Computed values

We ran DFT-r2SCAN on the (001) face of CoNi₆Ga (space group #123) and found that its surface energy is 2.34 J/m^2. We ran DFT-r2SCAN on Eu₂ZnN₂ (space group #139) and found that its magnetic moment is 2.79 Bohr magnetons per atom. We ran DFT-HSE06 on Li₂RuF₆ (space group #136) and found that its calculated VBM–CBM gap is 2.65 eV. We ran DFT-r2SCAN on BaRhIn (space group #62) and found that its optical reflectivity R at 450 nm is 54 %, its optical reflectivity R at 550 nm is 55 %, its optical reflectivity R at 633 nm is 58 % and its optical reflectivity R at 650 nm is 59 %. We ran r2SCAN+rVV10 on ilmenite-type TlSbO3 (space group R-3) and found that its Sb 5p orbital occupancy per atom is 1.1, its band center ε_5p − E_VBM of occupied Sb states is -5.31 eV, its O 2p orbital occupancy per atom is 5.0 and its band center ε_2p − E_VBM of occupied O states is -3.31 eV. We ran r2SCAN+rVV10 shifted to the HSE06 gap on Rb₂LiNbS₄ (space group #70) and found that its optical absorption edge at 1 μm⁻¹ (direct transitions only) is 3.26 eV, its calculated offset of the absorption onset above the band gap is 0.13 eV, its optical absorption edge at 10 μm⁻¹ (direct transitions only) is 3.56 eV, its direct absorption coefficient at 589 nm is 0.00 per μm and its theoretical maximum power conversion efficiency of a 0.5 μm thick solar cell from direct absorption is 2.4 %. We ran DFT-r2SCAN on Y₂MnCo₃Ge₄ (space group #115) and found that its E_f is -0.51 eV atom⁻¹. When NaSc(SeO₃)₂ (space group #62) (using the r²SCAN-relaxed structure) is calculated with G0W0 and the Bethe-Salpeter equation, for the lowest exciton, which may be dark or indirect, the calculated E_g^opt is 5.52 eV. In experiments on NaSc(SeO3)2 (Pnma), the optical gap is 5.5 eV (298 K, UV-vis diffuse reflectance). We ran r2SCAN + spin-orbit coupling on YZnSbO (space group #129) and found that its spin splitting of the valence band is 0.00 meV, its spin-splitting parameter α of the valence band is 0.00 eV Å, its spin splitting of the conduction band is 0.00 meV and its spin-splitting strength α in the conduction band is 0.00 eV Å. We ran DFT-r2SCAN on LaIrAl4Si2 (space group P4/mmm) and found that its La 5d orbital occupancy per atom is 2.2, its occupied La 5d band center relative to the Fermi level is -3.19 eV, its La 4f orbital occupancy per atom is 0.3, its occupied La 4f band center relative to the Fermi level is -1.42 eV, its Ir 5d orbital occupancy per atom is 8.2 and its occupied Ir 5d band center relative to the Fermi level is -3.52 eV. We ran DFT-HSE06 on ordered In₀.₅Al₀.₅As₀.₇₅Sb₀.₂₅ (space group #42) (remark: doubtful: it includes the strain energy of another functional's geometry) and found that its E_f is -0.41 eV atom⁻¹. When the platinum–vacancy pair (Pt_Si–V_Si) in diamond cubic silicon (space group #227) is calculated with DFT-r2SCAN, the energy of the lowest-lying structure found with net charge -2 and pair distance 5.45 Å, referenced to the closest pair is 3.85 eV. We ran DFT-r2SCAN on Mn₇C₃ (space group #62) and found that its crystal density is 6.83 g/cc, its decomposition energy ΔE_d (compound minus competing phases) is 86 meV/atom, its atomisation energy per atom is 4.54 eV atom⁻¹ and its total density of states (TDOS) at E_F is 0.51 per eV per atom. As measured, it has a density of 7.356 g/cm³ (X-ray). When ordered Rb₀.₃₇₅K₀.₆₂₅H (space group #166) is calculated with DFT-r2SCAN, the electric field gradient V_zz at Rb is 1.24 ×10²¹ V/m², the quadrupole asymmetry parameter for rubidium is 0.95, the Rb quadrupolar coupling magnitude is 4.00 MHz and the highest Rb NQR frequency is 2.28 MHz. We ran r2SCAN+rVV10 on Zr₃GeO₈ (101) with an Al (111) overlayer (remark: this method failed a lab check: work of separation) and found that its work per unit area to separate the interface into two free surfaces is 1.45 J/m^2. When Mg₂NbVO₆ (space group #146) is calculated with r2SCAN+U, the electric field gradient V_zz at Nb is 2.05 ×10²¹ V/m², the quadrupole asymmetry parameter for niobium is 0.01, the Nb quadrupolar coupling magnitude is 15.9 MHz, the highest Nb NQR frequency is 2.65 MHz, the electric field gradient V_zz at V is 7.99 ×10²¹ V/m² and the quadrupole asymmetry parameter for vanadium is 0.03.